Task: estimate the r2SCAN+rVV10 result for triclinic C₂H₉B₃Cl₂N₄ [P1̄, #2].
Answer: electron effective mass 3.10 electron masses

Task: estimate the r2SCAN+rVV10 result for orthorhombic UCdCsTe₃ [Cmcm, #63].
Answer: volume 38.4 Å³ per atom

Q: What does r2SCAN meta-GGA give for monoclinic Ga₃Mg₉La [C2/m, #12]?
A: The plasma frequency is 4.35 eV, the rms Fermi velocity is 6.58 ×10⁵ m/s, the resistivity times mean free path is 18.5 ×10⁻¹⁶ Ω m², the lowest plasma frequency is 3.45 eV, the highest plasma frequency is 5.53 eV and the resistivity times mean free path along best axis is 12.4 ×10⁻¹⁶ Ω m².

Q: What does r2SCAN meta-GGA give for Mo2BC [Cmcm]?
A: The interband ε2 (3 eV) is 18 and the interband ε2 (5 eV) is 11.

Q: What does OFR2 give for orthorhombic AuCeOS [Cmme, #67] (+1.8% shear strain between [010] and [001])?
A: The calculated band gap is 0.00 eV.

Q: What does r2SCAN with HSE06 band edges give for the point defect Hᵢ in orthorhombic PtSiSb [Pbca, #61] (in the growth that favours it most)?
A: The formation energy with Fermi level in mid gap is 1.65 eV.

Task: estimate the r2SCAN meta-GGA result for orthorhombic Zn₂Cu₃Y [Cmmm, #65].
Answer: mean Bader charge (Y) 1.69 e, mean Bader charge (Cu) -0.44 e and mean Bader charge (Zn) -0.19 e

Measurements on CaTiO3 (Pnma) find a field gradient asymmetry of 0.75 (for Ca, by solid-state nuclear magnetic resonance, on a powder) and a quadrupole coupling of 2.09 MHz (for Ca, for ⁴³Ca, by solid-state nuclear magnetic resonance, on a powder).
Q: What does r2SCAN meta-GGA give for rhombohedral CaTiO₃ (calcium titanate) [R3̄, #148]?
A: The field gradient Vzz (Ca) is 0.38 ×10²¹ V/m², the field gradient's asymmetry (Ca) is 0.00, the quadrupole coupling size (Ca) is 0.372 MHz, the highest NQR line (Ca) is 0.080 MHz, the field gradient Vzz (Ti) is 1.60 ×10²¹ V/m² and the field gradient's asymmetry (Ti) is 0.00.

Q: What does r2SCAN meta-GGA give for triclinic RbHSeO₄ (rubidium hydrogen selenate) [P1, #1]?
A: The nearest neighbours (H–O) is 1.02 Å, the nearest neighbours (Se–O) is 1.62 Å and the nearest neighbours (Rb–O) is 2.86 Å.

Q: What does r2SCAN+rVV10 with HSE06 band edges give for the HfN (100)/single-layer GeSe junction (remark: the sheet didn't stay whole; this method failed a lab check: a barrier's change between two contacts, against spectra)?
A: The electron barrier is 0.414 eV and the hole barrier is 1.456 eV.

Q: What does HSE06 hybrid DFT give for hexagonal AgSrP [P6₃/mmc, #194]?
A: The calculated least direct gap is 0.89 eV.

Q: What does r2SCAN meta-GGA give for monoclinic FeMnS₃ [P2₁/m, #11]?
A: The shear modulus is 30.9 GPa, the Young's modulus is 78.5 GPa, the Poisson ratio is 0.27, the density is 4.01 g/cm³, the hydrostatic bulk modulus is 55.5 GPa and the universal anisotropy index is 0.94.

Q: What does rVV10 give for trigonal Sn₂TiS₃Se₃ [P3m1, #156]?
A: The bulk modulus is 36 GPa.

Q: What does r2SCAN+rVV10 give for orthorhombic HfSr₂Se₄ [Pbam, #55]?
A: The volume is 27.9 Å³ per atom.

Task: estimate the r2SCAN meta-GGA result for tetragonal Ti₂Pu₂O₅S₂ [I4/mmm, #139].
Answer: interband ε2 (0.5 eV) 14, interband ε2 (0.75 eV) 8.6, interband ε2 (1 eV) 7.5, interband ε2 (1.25 eV) 5.2, interband ε2 (1.5 eV) 2.1 and interband ε2 (2 eV) 1.7

Q: What does r2SCAN meta-GGA give for orthorhombic CuCaP₂ [Cmcm, #63]?
A: The volume is 17.4 Å³ per atom.

Task: estimate the r2SCAN+U result for the (100) surface of In2VO5 [Pna21] (ending in O over In, O, O and InV).
Answer: filled surface states above valence top 0.27 eV, empty surface states below conduction bottom 0.12 eV and tensile surface stress averaged over directions 1.1 N/m

Q: What does r2SCAN meta-GGA give for Ba8Sr6Pt [R-3]?
A: The site moments (Sr) is 0.04 μB.

Q: What does r2SCAN meta-GGA give for orthorhombic Zn₂Cu₄Ge [Cmmm, #65]?
A: The states at the Fermi level per eV per atom of its element (Cu 3d) is 0.11, the states at the Fermi level per eV per atom of its element (Zn 3d) is 0.007, the states at the Fermi level per eV per atom of its element (Ge 4s) is 0.051 and the states at the Fermi level per eV per atom of its element (Ge 4p) is 0.53.

Task: estimate the r2SCAN meta-GGA result for the point defect V(Zr)× in rhombohedral TaZr₃Hf₃N₈ [R3̄m, #166] (30-atom cell).
Answer: mean outward shift of the defect site's first shell of neighbours 0.106 Å and largest shift of a host atom 0.167 Å

Q: What does PET-OMat-S (machine-learned potential) give for monoclinic Al₂Zn₃Pd₂ [C2/m, #12]?
A: The formation energy is -0.47 eV per atom.

Task: estimate the HSE06 hybrid DFT result for the (100) surface of Ga3Al2As5 [I-4m2] (4.0 Å film).
Answer: surface electron affinity 3.43 eV

Task: estimate the revPBE result for EuPd2Si2 [I4/mmm] (remark: the same as without the splitting, since it is a metal in revPBE).
Answer: highest phonon at Γ with LO-TO splitting 341 cm⁻¹

Task: estimate the r2SCAN+rVV10 and r2SCAN result for triclinic InSe₃ [P1, #1] (remark: signs depend on the cell's orientation).
Answer: piezoelectric strain coefficient (d21) 0.9 pC/N, piezoelectric strain coefficient (d22) -4.4 pC/N, piezoelectric strain coefficient (d23) -7.8 pC/N, piezoelectric strain coefficient (d24) 7.6 pC/N, piezoelectric strain coefficient (d25) -0.1 pC/N and piezoelectric strain coefficient (d26) -22.8 pC/N